crystal, space group, case, expt., method, V/N [Å^3/atom]
rhombohedral In2Al2P3As, "R3m, No. 160", +2% uniaxial strain along [0001], -, PET-OMat-S+D3(BJ) (machine-learned potential), 23.6
cubic Ni2HfGa, "Fm-3m, No. 225", -, volume = 13.81 Å³/atom (diffraction), PBE+D3, 13.7